Q: What does r2SCAN give for orthorhombic Cu$_{4}$Gd$_{3}$Ge$_{4}$ (Immm, No. 71)?
A: The energy above hull is 0.0 meV/atom, the cohesive energy is 4.57 eV/atom, the states at Fermi level is 0.21 per eV per atom, the unenhanced Sommerfeld coefficient is 5.4 mJ/(mol K²) and the density is 8.60 g/cm³.
In the lab, it shows a density of 8.2 g/cm³ (Gd6Cu8Ge8 type).

Task: estimate the r²SCAN+rVV10 result for orthorhombic CdMg$_{2}$TeSe$_{2}$ (Cmc2$_{1}$, No. 36).
Answer: isochoric heat capacity (50 K) 55.2 J/(mol K), isochoric heat capacity (100 K) 97.2 J/(mol K), isochoric heat capacity (200 K) 130.8 J/(mol K), isochoric heat capacity (298 K) 140.4 J/(mol K), isochoric heat capacity (600 K) 147.0 J/(mol K) and isochoric heat capacity (1000 K) 148.8 J/(mol K)

Q: What does PBEsol+DMFT give for orthorhombic HfFe$_{2}$Si$_{2}$ (Pbcm, No. 57)?
A: The electronic heat capacity coefficient γ is 16.590 mJ/(mol K²).

Q: What does r2SCAN give for ThCu4Au (F-43m)?
A: The energy above hull is 0.0 meV/atom, the cohesive energy is 4.46 eV/atom, the states at Fermi level is 0.51 per eV per atom, the unenhanced Sommerfeld coefficient is 7.20 mJ/(mol K²), the density is 12.11 g/cm³ and the formation energy with spin-orbit coupling is -0.316 eV/atom.

Q: What does r2SCAN give for Mg3Pd2Ga7 (C2/c)?
A: The cohesive energy is 3.12 eV/atom, the states at Fermi level is 0.26 per eV per atom, the unenhanced Sommerfeld coefficient is 7.3 mJ/(mol K²) and the density is 6.08 g/cm³.

Q: What does PBEsol+DMFT give for tetragonal Nb$_{2}$Ti$_{2}$CN$_{3}$(110) surface (P4/mmm, No. 123) (8.6 Å film)?
A: The electronic heat capacity coefficient γ is 8.336 mJ/(mol K²).

Task: estimate the r2SCAN result for tetragonal Pt$_{6}$CrV (P4/mmm, No. 123).
Answer: energy above hull 0.0 meV/atom, cohesive energy 5.73 eV/atom, states at Fermi level 1.02 per eV per atom, unenhanced Sommerfeld coefficient 19.20 mJ/(mol K²), density 17.88 g/cm³ and formation energy with spin-orbit coupling -0.432 eV/atom

Q: What does r²SCAN, harmonic give for monoclinic Ba$_{7}$CaO$_{16}$ (Cm, No. 8)?
A: The ratio of the lowest phonon gap's upper edge to its lower (1 if there is no gap) by r2SCAN is 2.29, the zero-point energy by r2SCAN is 48.6 meV per atom and the vibrational entropy at 298 K by r2SCAN is 684 J/(mol K).

Q: What does PBEsol+DMFT at 600 K with a fixed double counting give for tetragonal Co$_{2}$Mg$_{2}$H (P4/mmm, No. 123) (double counting: fixed, bands: pbesol, kelvin: 600)?
A: The magnetic ions' share of the states at the poorer edge of the gap by DMFT, taken as 0 if there is no gap or a wide band sets it is 0.00 % and the electronic heat capacity coefficient by DMFT is 39.0 mJ/(mol K²).

Q: What does r2SCAN give for tetragonal AlLaGe (I4$_{1}$md, No. 109)?
A: The energy above hull is 0.0 meV/atom, the cohesive energy is 4.60 eV/atom, the states at Fermi level is 0.12 per eV per atom, the unenhanced Sommerfeld coefficient is 0.84 mJ/(mol K²) and the density is 5.60 g/cm³.
Measurements on AlLaGe (I41md) find a Sommerfeld coefficient of 0.93 mJ/(mol K²) (below 10 K, from the heat capacity, on a single crystal).

Task: estimate the r²SCAN+U result for rhombohedral Fe$_{2}$MgCu$_{3}$O$_{8}$ (R$\bar{3}$m, No. 166).
Answer: isochoric heat capacity (50 K) 25 J/(mol K), isochoric heat capacity (100 K) 95 J/(mol K), isochoric heat capacity (200 K) 213 J/(mol K), isochoric heat capacity (298 K) 272 J/(mol K), isochoric heat capacity (600 K) 326 J/(mol K) and isochoric heat capacity (1000 K) 340 J/(mol K)

Q: What does r2SCAN give for monoclinic Ga$_{2}$AgPd$_{8}$ (C2/m, No. 12)?
A: The energy above hull is 60 meV/atom, the cohesive energy is 4.08 eV/atom, the states at Fermi level is 0.43 per eV per atom, the unenhanced Sommerfeld coefficient is 11.0 mJ/(mol K²) and the density is 10.94 g/cm³.

Q: What does PET-OMAD-S (machine-learned potential) give for hexagonal Ir$_{2}$B$_{3}$ (P6$_{3}$/mmc, No. 194) (remark: doubtful: differences from other cells or methods may come from unequal k-meshes, smearings or other settings)?
A: The mean linear thermal expansion coefficient at 300 K is 7.375 10⁻⁶/K, the mean Grüneisen parameter at 300 K is 1.970 and the entropy at 298.15 K is 101.35 J/(mol K).

Q: What does PBEsol+DMFT give for tetragonal Cu$_{2}$NiCo$_{3}$ (P4mm, No. 99) (+0.5% biaxial strain in the (001) plane)?
A: The electronic heat capacity coefficient γ is 67.08 mJ/(mol K²).

Q: What does r2SCAN give for rhombohedral NdBa$_{2}$SbO$_{6}$ (R$\bar{3}$, No. 148)?
A: The isochoric heat capacity (50 K) is 56 J/(mol K), the isochoric heat capacity (100 K) is 114 J/(mol K), the isochoric heat capacity (200 K) is 176 J/(mol K), the isochoric heat capacity (298 K) is 206 J/(mol K), the isochoric heat capacity (600 K) is 236 J/(mol K) and the isochoric heat capacity (1000 K) is 244 J/(mol K).

Q: What does r²SCAN+DMFT at 600 K with a fixed double counting give for cubic Co$_{3}$MnTi$_{4}$ (Im$\bar{3}$m, No. 229) (double counting: fixed, bands: r2scan, kelvin: 600)?
A: The magnetic ions' share of the states at the poorer edge of the gap by DMFT, taken as 0 if there is no gap or a wide band sets it is 0.00 % and the electronic heat capacity coefficient by DMFT is 19.2 mJ/(mol K²).